First-principles data

Calculations on ordered ScTe$_{0.5}$Se$_{0.5}$ in R3m with r2SCAN yield a ΔE$_{f}$ of -1.6 eV/atom.
Calculations on Ta$_{2}$VSb in Ama2 with r2SCAN yield a Ta 5d partial density of states at the Fermi level per eV per Ta atom of 0.32, a V 3d partial density of states at the Fermi level per eV per V atom of 0.69, a Sb 5s partial density of states at the Fermi level per eV per Sb atom of 0.002 and a Sb 5p partial density of states at the Fermi level per eV per Sb atom of 0.019.
Calculations on the (001) surface of Fe5Co6Si in Immm (5.9 Å film) with HSE06 yield a mean density of states in a window of roughly ±0.2 eV centred on E$_{F}$ of 0.134 states/eV per atom, a spin polarisation near the Fermi level of 52.43 % and a highest spin magnetic moment among all atomic sites of 3.418 μ_B.
Calculations on Y$_{4}$AlN$_{3}$ in P6$_{3}$/mmc with r2SCAN yield an interband imaginary permittivity ε″ at 3 eV of 5.7 and an interband imaginary permittivity ε″ at 5 eV of 5.2.
Calculations on Sm$_{2}$Co(SO$_{4}$)$_{2}$(TeO$_{3}$)$_{2}$ in P$\bar{1}$ with r²SCAN+U yield a root-mean-square displacement of oxygen atoms along a at 298 K of 0.121 angstrom, an rms displacement u$_{rms}$ of O along [010] at T = 298 K of 0.118 angstrom and a square root of the c-axis mean-square displacement (MSD) of O at 298 K of 0.111 angstrom.
With PBEsol, we obtain for LiCuZnHfS4 in P222 (+1% uniaxial strain along [010]) a hole effective mass (harmonic mean over directions) of 1.286 m_e, an energy difference ΔE with respect to the unstrained lattice of 0.200 meV per atom and an axial stress under uniaxial loading (tensile positive) of 0.339 GPa.
With HSE06, we obtain for a substitutional tellurium atom paired with interstitial hydrogen in diamond cubic elemental silicon a binding energy E$_{b}$ for p-type limit, E$_{F}$ = E$_{v}$ (positive means attraction) of 0.40 eV, a binding energy E$_{b}$ for E$_{F}$ = E$_{v}$ + E$_{g}$/2 (positive means attraction) of 1.54 eV, a binding energy E$_{b}$ for n-type limit, E$_{F}$ = E$_{c}$ (positive means attraction) of 1.45 eV and a binding energy E$_{b}$ for neutral pair from neutral constituents (positive means attraction) of 1.95 eV.
Calculations on C11H14Ag2I3NS2 in P-1 with HSE06 yield a calculated minimum direct band gap of 2.99 eV, a bandgap calculated with spin–orbit coupling (SOC) of 2.77 eV and a calculated lowest direct bandgap including spin-orbit interaction of 2.80 eV.
With r2SCAN, we obtain for V$_{4}$Ni$_{5}$ in I4/mmm (no spin) a ΔE$_{f}$ of -0.1 eV/atom.
Calculations on benitoite-type BaTiSi$_{3}$O$_{9}$ with r2SCAN yield a G-modulus of 61.6 GPa, a Young's modulus of 158 GPa, a ν of 0.28, a density ρ of 3.66 g/cm³, a modulus of hydrostatic compression of 120 GPa and an A^U of 0.03. Experimentally, it has a density of 3.6 g/cm³ (benitoite) and a bulk modulus of 117.9 GPa (benitoite, low-pressure hexagonal, single crystal, single-crystal X-ray diffraction compression).
Calculations on C$_{6}$H$_{8}$Cl$_{2}$N$_{2}$O$_{2}$Zn in Pc with r²SCAN+rVV10 yield a ΔE$_{f}$ of -0.5 eV/atom.
Calculations on La$_{6}$ScZn$_{2}$ in C2/m with r2SCAN yield a Sc magnetic moment of 0.13 μ_B.
Calculations on PaBC in Cmcm with r2SCAN yield a magnetization M of 0.0 μB per atom.
Calculations on BaGa$_{2}$As$_{2}$O$_{7}$ in R32 with r2SCAN yield a r2SCAN gap without SOC of 4.54 eV.
Calculations on CaPdUSe$_{3}$ in P2$_{1}$/m with r2SCAN yield a Pd magnetic moment of -0.04 μ_B and a U magnetic moment of 2.23 μ_B.
With r2SCAN, we obtain for MgBeSn2P4 in I-4 a density ρ of 3.67 g/cm³, a signed distance to the hull of all other phases (positive above) of 30 meV per atom and a cohesion energy of 3.52 eV/atom.